Calculations on Ir<sub>9</sub>FeV<sub>2</sub> [#123] with r²SCAN yield a net spin moment of 0.00 μB/atom.

Calculations on barringerite (Fe<sub>2</sub>P) with r2SCAN0 (remark: in its own antiferromagnetic order) yield a net spin moment of 0.00 μB/atom. In the lab, it shows a saturation moment per atom of 0.9567 μB (hexagonal Fe2P type, magnetisation).

With r2SCAN+rVV10, we obtain for In<sub>24</sub>AgAs<sub>7</sub>Se<sub>48</sub> [#1] a net spin moment of 0.00 μB/atom.

Calculations on CuBrCl<sub>4</sub> [#15] with r2SCAN+rVV10 yield a net spin moment of 0.00 μB/atom.

Calculations on AlCr [#227] (+3% biaxial strain in the (110) plane, other dimensions held) with GGA-PBEsol yield a net spin moment of 0.00 μB/atom.

With r2SCAN+U+rVV10, we obtain for NiPtCl6 [P-31c] a net spin moment of 0.00 μB/atom.

With r2SCANh, we obtain for Zn<sub>2</sub>GeSiAs<sub>4</sub> [#82] a net spin moment of 0.00 μB/atom.

Calculations on Rh<sub>2</sub>CrGe [#139] with LDA yield a net spin moment of 0.00 μB/atom.

With r²SCAN, we obtain for Sn<sub>4</sub>S<sub>5</sub> [#87] a net spin moment of 0.00 μB/atom.

Calculations on WYBa<sub>2</sub>O<sub>6</sub> [#84] with r2SCAN+U yield a net spin moment of 0.10 μB/atom.

Calculations on MnCuSb [F-43m] with r²SCAN yield a net spin moment of 0.00 μB/atom.

With r²SCAN, we obtain for Al<sub>2</sub>NiFe [#225] a net spin moment of 0.00 μB/atom.

With r2SCAN+U, we obtain for FrMn(HSO<sub>4</sub>)(SO<sub>4</sub>)·2H<sub>2</sub>O [#1] a net spin moment of 0.26 μB/atom.

With r²SCAN, we obtain for LiGaO2 [I-42d] a net spin moment of 0.00 μB/atom.

Calculations on CoCsCl<sub>3</sub> [#194] with r2SCAN+U+rVV10 yield a net spin moment of 0.00 μB/atom.

Calculations on Ir<sub>3</sub>CaBa<sub>4</sub>O<sub>12</sub> [#12] with r²SCAN yield a net spin moment of 0.00 μB/atom.

Calculations on AuTaTi<sub>2</sub>C [#123] with r²SCAN yield a net spin moment of 0.19 μB/atom.

With r2SCAN+rVV10, we obtain for PaNa<sub>2</sub>Se<sub>3</sub> [#12] a net spin moment of 0.00 μB/atom.

Calculations on WPbF<sub>5</sub> [#15] with r2SCAN+U yield a net spin moment of 0.00 μB/atom.

Calculations on SnCrCsCl<sub>6</sub> [#149] with r2SCAN+U+rVV10 yield a net spin moment of 0.00 μB/atom.

With r2SCAN+rVV10, we obtain for Rb3LiPa2S6 [C2/m] a net spin moment of 0.00 μB/atom.

With r²SCAN, we obtain for Sr<sub>5</sub>O<sub>3</sub> [#11] a net spin moment of 0.00 μB/atom.

With r²SCAN, we obtain for Sn<sub>4</sub>V<sub>6</sub>YGe<sub>2</sub> [#191] a net spin moment of 0.08 μB/atom.

Calculations on VHfS<sub>4</sub> [#12] with r2SCAN+rVV10 yield a net spin moment of 0.17 μB/atom.

With r²SCAN, we obtain for HfScY<sub>2</sub>La<sub>3</sub>BaO<sub>12</sub> [#1] a net spin moment of 0.00 μB/atom.

With r²SCAN, we obtain for Ni<sub>5</sub>Co [#65] a net spin moment of 0.93 μB/atom.

With r²SCAN, we obtain for Sn<sub>5</sub>MnV<sub>2</sub>Si [#5] (+3.6% biaxial strain in the (001) plane) a net spin moment of 0.71 μB/atom.

Calculations on YMnSb2 [P4/nmm] with LDA yield a net spin moment of 0.00 μB/atom.

With r2SCAN+U, we obtain for Cr<sub>3</sub>P<sub>2</sub>O<sub>8</sub> [#14] a net spin moment of 0.00 μB/atom.

Calculations on Fe3Co3Pt2 [Pmm2] with r²SCAN yield a net spin moment of 1.91 μB/atom.

Calculations on RuTl<sub>3</sub>Na<sub>3</sub>O<sub>8</sub> [#12] with r²SCAN yield a net spin moment of 0.13 μB/atom.

With r2SCAN+rVV10, we obtain for BiNdBr [#129] (remark: 4f moments left out) a net spin moment of 0.00 μB/atom.